ZrRhNiIn intermetallic (space group No. 216)
functional: DFT (LDA)
density of states within about 0.4 eV of the Fermi energy: 0.793 states/eV per atom

triclinic CaGe2O5, iron replacing germanium, site multiplicity 1, Wyckoff letter b, coordinates 0, 0, 0.5
functional: DFT-HSE06
donor level (1+/0) above E_v: 0.48 eV
donor ionization energy (1+/0): 4.14 eV
acceptor ionization energy (0/1-): 1.61 eV
acceptor level (0/1-) below E_c: 3.02 eV
double acceptor level (1-/2-) above E_v: 4.53 eV
double acceptor level (1-/2-) below E_c: 0.09 eV

RbCa2Ta3O10 (space group P4/mmm), electrons
functional: r²SCAN with spin–orbit coupling
thermopower S with 1e+18 carriers/cm³ at 600 K: -498 μV/K
thermopower S with 1e+19 carriers/cm³ at 600 K: -300 μV/K
thermopower S with 1e+20 carriers/cm³ at 600 K: -115 μV/K

CuWO3F2 (space group No. 11), at a temperature of 300 K
functional: DFT-r2SCAN
median free path of the heat carriers: 10 nm
median velocity of the phonons responsible for heat conduction: 2.4 km/s
thermal-conductivity-weighted median phonon lifetime: 4.1 ps

yttrium fluoride (YF3) (space group No. 176), interstitial copper atom
functional: DFT-HSE06
remark: further charges may be stable
triple donor level (3+/2+) above E_v: 0.43 eV
triple donor level (3+/2+) below E_c: 10.00 eV
double donor level (2+/1+) above E_v: 3.97 eV
double donor level (2+/1+) below E_c: 6.46 eV
donor level (1+/0) above E_v: 8.30 eV
donor ionization energy (1+/0): 2.13 eV

CaZnGa2Al intermetallic (space group No. 119)
functional: DFT-r2SCAN
average imaginary part of the interband relative permittivity (800–2500 nm): 16

Hf5GeN8 (space group No. 166)
functional: DFT-PBEsol
effective mass of electrons: 0.26 m_e

K2SmP2S7 (space group No. 5)
functional: r²SCAN and r²SCAN+rVV10
frequency of the highest polar LO mode: 648 cm⁻¹

potassium lithium manganese oxide (K2LiMnO4) (space group No. 12)
functional: DFT-HSE06
calculated E_gap: 3.58 eV

Heusler Co2ZnGe
functional: DFT-r2SCAN
plasma energy ħω_p: 4.64 eV
root-mean-square Fermi velocity: 5.28 ×10⁵ m/s
bulk resistivity × electron mean free path: 12.8 ×10⁻¹⁶ Ω m²

non-crystalline Si73H27 (2.288 g/cm3)
functional: r²SCAN+rVV10
remark: a learned potential made the glass; this method failed its lab check; its conductivities tend to be low
thermal conductivity at 300 K from Allen-Feldman theory: 0.607 W/(m·K)
thermal diffusivity a (T = 300 K): 0.326 mm²/s

zinc tin sulfide (Zn2SnS4) (space group No. 121), valence-band holes
functional: r²SCAN with spin–orbit coupling
thermopower S with 1e+18 carriers/cm³ at 300 K: 606 μV/K
thermopower S with 1e+19 carriers/cm³ at 300 K: 410 μV/K
thermopower S with 1e+20 carriers/cm³ at 300 K: 231 μV/K
thermopower S with 1e+21 carriers/cm³ at 300 K: 91 μV/K

Ho2O2S (01-11) surface (space group No. 164), O-terminated, with Ho beneath, from the bulk band edges
functional: DFT-r2SCAN
remark: 4f levels left out
surface ionization potential (IP): 5.69 eV

K2Cu2TiS4 (space group P42/mcm)
functional: DFT-HSE06
calculated E_gap: 2.62 eV
measured: band gap = 2.04 eV (optical absorption)

C18H10Cl2O2S2 (space group P-1)
functional: r²SCAN+D3(BJ)
calculated E_gap: 1.42 eV
measured: optical gap = 2.08 eV (295 K, optical spectroscopy)

strontium silver silicide (SrAgSi) (space group No. 194), barium replacing strontium, 1 out of 8
functional: DFT-HSE06
energy of substitution: 0.10 eV